Calculated properties

Task: estimate the r²SCAN with spin–orbit coupling result for HfNb3Co8 [R3m].
Answer: MAE density -0.38 MJ/m³, magnetic anisotropy energy (MAE) -0.047 meV per magnetic atom and magnetization due to electron spin 0.86 T

Task: estimate the r²SCAN with spin–orbit coupling result for BaSeS [Cmcm].
Answer: hole-band spin splitting 0.00 meV, α (VB spin splitting) 0.00 eV Å, conduction-band spin splitting 0.00 meV and conduction-band spin-splitting coefficient α 0.00 eV Å

Task: estimate the r²SCAN result for CuAl<sub>2</sub>Cr<sub>3</sub>S<sub>8</sub> [R3m, no. 160].
Answer: root mean square atomic displacement (S, ∥ c, 298 K) 0.076 Å and rms displacement of S perpendicular to c at 298 K 0.076 Å

Task: estimate the r²SCAN+U result for Fe<sub>2</sub>Ta<sub>2</sub>O<sub>7</sub> [C2/m, no. 12].
Answer: calculated electronic band gap 2.46 eV

Q: What does r²SCAN+rVV10 shifted to the HSE06 gap give for BaZrSe<sub>2</sub>S [P4/mmm, no. 123]?
A: The calculated absorption onset energy minus bandgap is 0.48 eV, the threshold energy for direct absorption of 10 per micrometer is 1.75 eV, the absorption coefficient at 589 nm from direct transitions is 19 per μm and the limiting efficiency of a 0.5-micrometre-thick solar cell based on the direct absorption spectrum is 17.5 %.

Q: What does r²SCAN shifted to the HSE06 gap give for Sr<sub>2</sub>CaTeO<sub>6</sub> [Fm-3m, no. 225]?
A: The refractive index in the long-wavelength limit is 1.82, the electronic dielectric constant is 3.31, the real refractive index (589 nm) is 1.84, the Abbe coefficient is 51, the threshold energy for direct absorption of 1 per micrometer is 6.27 eV and the calculated absorption onset energy minus bandgap is 0.95 eV.

Q: What does r²SCAN+U give for Fe4OF7 [Cm]?
A: The fully spin-polarised energy range at the top of the valence band is 0.81 eV and the absolute difference between majority- and minority-spin CBM energies is 1.90 eV.

Task: estimate the HSE result for FeRuRhGe [F-43m, no. 216].
Answer: net spin moment 1.25 Bohr magnetons per atom

Task: estimate the r²SCAN+U result for Co<sub>2</sub>(SeO<sub>3</sub>)F<sub>2</sub> [Pnma, no. 62].
Answer: average vibrational frequency of the cobalt atoms 208 cm⁻¹, average vibrational frequency of the selenium atoms 263 cm⁻¹, average vibrational frequency of the oxygen atoms 448 cm⁻¹ and average vibrational frequency of the fluorine atoms 280 cm⁻¹

Q: What does GGA-PBEsol give for CaBi<sub>2</sub>HfO<sub>6</sub> [R3, no. 146] ((0001)-plane biaxial strain: -2.4%)?
A: The lowest zone-centre optic mode frequency (negative when imaginary) is 83.71 cm⁻¹.

Task: estimate the r²SCAN result for Mg<sub>3</sub>ZrRh<sub>4</sub> [R-3m, no. 166].
Answer: absorption cross section per unit volume of a small sphere in water from 400 to 700 nm 18 μm²/μm³ and absorption cross section per unit volume of a small sphere in water from 700 to 1350 nm 5.9 μm²/μm³

Q: What does HSEsol give for MgCdSe2 [P-4m2]?
A: The E<sub>f</sub> is -1.07 eV per atom.

Task: estimate the HSE06 with spin–orbit coupling result for electrons in Ba2PbUO6 [Fm-3m] (remark: The electrons are so heavy that they may hop rather than move in bands, which the calculation assumes).
Answer: thermoelectric power (TEP) at 900 K with doping of 1e+18 per cubic centimetre -1049 μV/K, thermoelectric power (TEP) at 900 K with doping of 1e+19 per cubic centimetre -850 μV/K, thermoelectric power (TEP) at 900 K with doping of 1e+20 per cubic centimetre -652 μV/K and thermoelectric power (TEP) at 900 K with doping of 1e+21 per cubic centimetre -452 μV/K

Q: What does GGA-PBEsol give for GeSi<sub>7</sub> [Cmm2, no. 35] (remark: doubtful: the gap is so narrow that the bands may be crossed or inverted)?
A: The calculated electronic band gap is 0.08 eV.

Q: What does r²SCAN+rVV10 give for C6H3Br3O2 [P212121]?
A: The electron DOS effective mass is 1.1 m0, the conduction band effective density of states N<sub>c</sub> at 300 K is 2.8e+19 cm⁻³, the energy offset of the second conduction band from the first is 0.14 eV, the effective hole mass is 5.5 m0, the valence band DOS mass is 7.9 m0 and the VB effective density of states at 300 K is 5.6e+20 cm⁻³.

Task: estimate the r²SCAN+rVV10 result for In<sub>2</sub>(N<sub>2</sub>H<sub>6</sub>)F<sub>8</sub>·2H<sub>2</sub>O [P-1, no. 2].
Answer: electron effective mass at 24° from [11−1] 0.55 m0, electron effective mass at 16° from [1−10] 0.63 m0 and electron effective mass at 7° from [111] 0.79 m0

Q: What does optPBE-vdW give for Rb<sub>2</sub>PtC<sub>4</sub>N<sub>4</sub> [Imma, no. 74]?
A: The calculated width of the largest electronic gap close to E<sub>F</sub> is 2.274 eV and the calculated HOMO-LUMO energy gap ΔE<sub>HL</sub> is 2.274 eV.

Task: estimate the PET-OMat-S (machine-learned potential) result for AgTi<sub>4</sub>SnC<sub>2</sub> [P-6m2, no. 187].
Answer: lowest zone-centre optic mode frequency (negative when imaginary) 65.33 cm⁻¹

Q: What does HSE give for MgAl<sub>2</sub>S<sub>4</sub> [Pnma, no. 62]?
A: The calculated minimum direct energy gap is 4.06 eV and the calculated band-gap energy (incl. SOC) is 4.05 eV.
When it is measured, the band gap is 4.33 eV (single crystal, 13 K, optical absorption) and the band gap is 4.14 eV (single crystal, 300 K, optical energy gap).

Task: estimate the HSE result for a (0 0 1) slab of Ba<sub>2</sub>Cu<sub>2</sub>ThS<sub>5</sub> [C2/m, no. 12] (terminated by Cu over BaS, from the bulk band edges).
Answer: surface electron affinity χ 2.81 eV

Task: estimate the r²SCAN+rVV10 shifted to the HSE06 gap result for C<sub>8</sub>H<sub>10</sub>Br<sub>3</sub>NO<sub>8</sub>Pb [P-1, no. 2].
Answer: real part of the refractive index at 589 nm with the electric field 26° off the a axis 1.72, RI at 589 nm (vibration direction 40° from b) 1.95 and refractive index (589 nm, 8° from c) 1.97

Q: What does r²SCAN give for Eu2RhH7 [C2/c]?
A: The average Bader volume of Eu is 19.7 Å³, the average Bader volume of Rh is 16.6 Å³ and the average Bader volume of H is 8.0 Å³.

Task: estimate the r²SCAN result for La4Co2Zn3 [P2/m].
Answer: stiffness coefficient c<sub>46</sub> -5.7 GPa

Task: estimate the LDA result for LiAgTa<sub>2</sub>O<sub>6</sub> [R3, no. 146].
Answer: volume 11.1 Å³ per atom